DFT results

Experimentally, Zn2GeO4 (R-3) has a band gap of 4.4 eV (powder, diffuse reflectance). With r2SCANh, we obtain for Zn₂GeO₄ (space group R3̄) (at the r2SCAN geometry) a calculated lowest direct bandgap of 3.68 eV.

Calculations on ordered BaMg₁.₅Zn₀.₅ (space group R3̄m) with r²SCAN yield a 450 nm reflectance of 49 %, a 550 nm reflectance of 63 %, a 633 nm reflectance of 67 % and a 650 nm reflectance of 68 %.